| compound | symmetry | system | theory | remark | result | observed |
|---|---|---|---|---|---|---|
| Cs2MoF5 | P4/mmm | - | DFT-LDA | not the ground state | largest atomic spin magnetic moment 1.960 Bohr magnetons | - |
| CdMnS2 | Cm | (100) biaxial strain, ε = +0.5% | HSE06 hybrid DFT | - | largest atomic spin magnetic moment 4.412 Bohr magnetons | - |
| Cs2MnCl6 | Fm-3m | (110) facet, film thickness 14.3 Å | r2SCAN meta-GGA | - | largest atomic spin magnetic moment 3.010 Bohr magnetons | - |
| Gd2S3 | Pnma | (001) surface, 7.5 Å film | PBEsol+SOC | - | largest atomic spin magnetic moment 6.748 Bohr magnetons; magnitude of the largest atomic orbital magnetic moment 0.032 Bohr magnetons | - |
| SbCr2AlO6 | R3 | - | r2SCAN+rVV10 | - | largest atomic spin magnetic moment 2.586 Bohr magnetons | - |
| RuGe3O8 | Immm | - | DFT (PBEsol) | - | largest atomic spin magnetic moment 1.021 Bohr magnetons | - |
| 2H-vanadium diselenide | - | - | DFT-LDA | - | largest atomic spin magnetic moment 0.426 Bohr magnetons | - |
| Gd2Ir3Rh3C2 | R-3m | periodic 1/1 multilayer | HSE06 hybrid DFT | - | largest atomic spin magnetic moment 6.881 Bohr magnetons | - |
| Mn2HfTeO8 | Cmmm | ferromagnetically ordered | PBEsol+SOC | - | largest atomic spin magnetic moment 2.874 Bohr magnetons; magnitude of the largest atomic orbital magnetic moment 0.020 Bohr magnetons | - |
| rubidium tetrachlorochromate(II) (Rb2CrCl4) | I4/mmm | (100) facet, film thickness 9.9 Å | HSE06 hybrid DFT | - | largest atomic spin magnetic moment 3.613 Bohr magnetons | - |
| LaMnSbO6 | P312 | (10-10) biaxial strain, ε = -3% | DFT-LDA | - | largest atomic spin magnetic moment 2.846 Bohr magnetons | - |
| Ti3CrN4 | Pm-3m | - | r2SCAN meta-GGA | doubtful | largest atomic spin magnetic moment 2.280 Bohr magnetons | - |
| layered hexagonal MgMoN2 | - | lanthanum replacing molybdenum, substituted fraction x = 1/8 | PBEsol+U | - | largest atomic spin magnetic moment 0.594 Bohr magnetons | - |
| RuInO4 | P2_1/c | (001) biaxial strain, ε = +3% | HSE06 hybrid DFT | - | largest atomic spin magnetic moment 2.120 Bohr magnetons | - |
| Ba2LaRuO6 | R-3 | +1% [0001] uniaxial strain | TASK | not the ground state | largest atomic spin magnetic moment 2.177 Bohr magnetons | unstrained Ba2LaRuO6 (P-1): ordered moment = 1.96 μB (powder, for Ru, neutron diffraction) |
| VMoS2Te2 | R3m | in the unit cell of WMoS2Te2 | HSE06+D3(BJ) | - | largest atomic spin magnetic moment 1.217 Bohr magnetons | - |